Calculated properties

Ni2LiP2 (space group I4/mmm), +1.5% equibiaxial strain in (001)
functional: SG4
mean atomic volume: 13 Å3/atom
experiment: unstrained Ni2LiP2 (I4/mmm): volume = 13.04 Å³/atom (diffraction)

Rh3Ce (space group Pm-3m)
functional: r²SCAN+D4
mean atomic volume: 16 Å3/atom
experiment: volume = 16.28 Å³/atom (diffraction)

Ta3InSe6 (space group P63/mcm)
functional: r²SCAN+rVV10
mean atomic volume: 25 Å3/atom

AgAuTiMg (space group F-43m)
functional: PET-MAD-S 1.6 (machine-learned potential)
mean atomic volume: 17 Å3/atom

Sr2Cu2In (space group C2/c)
functional: DFT-r2SCAN
mean atomic volume: 25 Å3/atom

FeBa3O5 (space group Pnma)
functional: r²SCAN+U
mean atomic volume: 18 Å3/atom

Al2GeO5 (space group Cc)
functional: DFT-r2SCAN
mean atomic volume: 9 Å3/atom

Sn2InAu2Si3 (space group Pmma)
functional: DFT-r2SCAN
mean atomic volume: 23 Å3/atom